Calculated properties

Mg3Ag5Sn in P63/mcm by DFT-r2SCAN → unscreened Drude plasma frequency ħω_p 5.89 eV, smallest eigenvalue of the unscreened plasma frequency tensor 5.34 eV, lowest plasmon energy 8.47 eV, plasmonic FOM (−Re ε/Im ε) at 633 nm 1.2, solar absorptance of an opaque sample 22 %, daylight transmission at 10 nm thickness 21 %
Nb$_3$B$_4$(101)/La$_2$O$_2$Se(0001) interface by r²SCAN+rVV10 → shortest distance across the interface 1.98 Å, interface dipole (ID) 1.32 eV
m-zirconia, defect pair of a Ca substitutional on Zr and a C substitutional on O by DFT-r2SCAN (remark: the host may rearrange around C_O–Ca_Zr(+2); the host may rearrange around C_O–Ca_Zr(+1)) → (2+/+) level relative to the valence band maximum 2.38 eV
ReNCl in P4/nmm by DFT-PBEsol → volume 15.4 A^3/atom
yavapaiite-type BaSn(PO$_4$)$_2$ by DFT-r2SCAN → E$_f$ -2.59 eV per atom
Cr2Ti5O13 in P-1 by DFT-HSE06 → maximum magnitude of the atomic-sphere moment μ(Cr) 2.40 μB
Ag6PdF12 in R-3 by DFT-r2SCAN → average Bader volume per Ag atom 17.8 Å3, average Bader volume per Pd atom 11.1 Å3, average Bader volume per F atom 13.4 Å3
Fe$_2$WAl intermetallic in Fm-3m by DFT-r2SCAN → perceptual lightness L* 78, a* coordinate in CIELAB color space 1, b* value -1, chroma in the CIE L*a*b* colour space 2
hafnium rhodium silicide (HfRh$_5$Si) in P4/mmm by DFT-r2SCAN → hyperbolic spectral bandwidth Δ(ħω) 0.00 eV, average interband ε₂ between 800 and 2500 nm 46
zirconium cobalt germanide (Zr$_2$CoGe) in P2$_1$/m, (001) surface, t$_{film}$ = 6.9 Å by DFT-r2SCAN → specific surface energy 1.77 J m-2
RbCuMnS2 in I-4m2 by DFT-r2SCAN → hole effective mass in the ab plane 1.0 m0
AgGa$_8$Al$_2$ intermetallic in P4/mmm by DFT-r2SCAN → volume 17.8 A^3/atom
TiBe in Pm-3m by DFT-r2SCAN → net magnetization 0.00 μB/atom
RbAsH2 in Pmmn by DFT-r2SCAN → nearest-neighbour As–H distance 1.52 Å, nearest-neighbour Rb–H distance 3.00 Å
cesium mercury zinc selenide (Cs$_2$HgZn$_2$Se$_4$) in C2/m by r²SCAN+rVV10 shifted to the HSE06 gap → calculated optical absorption onset relative to E$_g$ 0.81 eV, direct absorption onset at α = 10 μm⁻¹ 3.32 eV, α at 589 nm (direct transitions only) 0.25 per μm, photovoltaic efficiency limit of a 0.5 μm film from direct optical transitions 10.8 %
vacancy-ordered double perovskite cesium tellurium iodide by DFT-PBEsol → Poisson's ratio from the Hill-averaged bulk and shear moduli 0.282, isotropic aggregate V$_P$ 2.005 km/s, transverse acoustic velocity v$_T$ in polycrystalline form 1.104 km/s, elastic-constant Debye temperature T$_D$ 104.3 K
cadmium cyanamide (CdCN$_2$) in I-42d by DFT-r2SCAN → volume 16.7 A^3/atom; vs measured: CdCN2 (R-3m): volume = 13.10 Å³/atom (diffraction)
lead zinc cobalt fluoride (PbZnCoF$_6$) in P-31c by r²SCAN+U → average electron effective mass 12.00 m0
KTlGe$_2$Cl$_6$ in C2/c by r²SCAN+rVV10 → zz component of the Ge electric-field-gradient tensor in its principal axis system -10.2 ×10²¹ V/m², asymmetry parameter of the electric field gradient at Ge 0.34, absolute value of the nuclear quadrupole coupling constant of germanium 48.4 MHz, highest pure quadrupole resonance frequency of germanium 7.99 MHz
lanthanum copper aluminum sulfide (LaCu$_2$AlS$_4$) in I222 by DFT-r2SCAN → maximum electronic contribution to the Pockels coefficient 1.02 pm/V
Pd$_2$CuSn intermetallic in P4/mmm, at 4 gigapascals by SevenNet-l3i5 (machine-learned potential) (remark: without LO-TO splitting) → maximum zone-center phonon frequency (no LO-TO splitting) 193 1/cm
CaTiPt$_2$Zn intermetallic in I-4m2 by DFT-r2SCAN → λ at the reflectance dip 520 nm, dip reflectance 41 %
zinc orthostannate (Zn$_2$SnO$_4$) in Cmmm by rigid-ion Morse (force field) → lowest q = 0 optical phonon frequency ν$_{opt}$ (minus sign if imaginary) 83.53 1/cm
Re$_2$NS$_2$Cl$_{11}$ in C2/c by r²SCAN+rVV10 → energy above hull (E$_{hull}$) 50 meV atom⁻¹, E$_{coh}$ per atom 3.21 eV per atom, calculated density 3.45 g/cc, ΔH$_f$ (incl. SOC) -0.621 eV per atom
SrSc2O4 in Fd-3m by DFT-r2SCAN → average phonon frequency of the Sr atoms 160 1/cm, average phonon frequency of the Sc atoms 269 1/cm, average phonon frequency of the O atoms 401 1/cm
MnGeF6 in Fm-3m by r²SCAN+U → magnetic transition temperature (MFA) 11 K, θ$_{CW}$ -33 K, energy span of the magnon dispersion 2.2 meV, fastest spin-wave speed 1.3 km/s
sodium strontium osmium oxide (NaSr$_2$OsO$_6$) in P2$_1$/c by DFT-r2SCAN → log-log slope of magnetic moment versus volume 0.45, bulk modulus of elasticity 83.9 GPa
BaMgC4 in Cmmm by DFT-r2SCAN → average electron effective mass 0.54 m0
Ca2ScIr4Ge3 in P-4m2 by DFT-r2SCAN → shear modulus 51.9 GPa, Young modulus 138 GPa, Poisson coefficient 0.33, calculated density 9.98 g/cc, bulk modulus of elasticity 138 GPa, universal anisotropy factor A$_U$ 0.33
Pd3Au in I4/mmm, -2.25% biaxial strain in the (100) plane by PBEsol+DMFT → maximum PM-phase persistent d-shell moment 0.106 μB, largest instantaneous d-shell magnetic moment 0.691 μB, ratio of the quasiparticle effective mass to the band mass 1.191
AgF2 in Immm by DFT-HSE06 → calculated E$_g$ (direct) 2.95 eV; vs measured: AgF2 (alpha-AgF2, Pbca): band gap = 2.2 eV (ceramic, spectroscopic ellipsometry)
Sr$_2$Pb$_3$ intermetallic in P4/mbm by DFT-r2SCAN → Δ$_{SC}$ 0.32 meV, relative spread of the superconducting gap 31 %, London magnetic penetration depth 67 nm, coherence length ξ 240 nm, γ (with electron-phonon mass enhancement) 10 mJ/(K² mol of formula units), density of states at the Fermi level for both spins 0.49 per eV per atom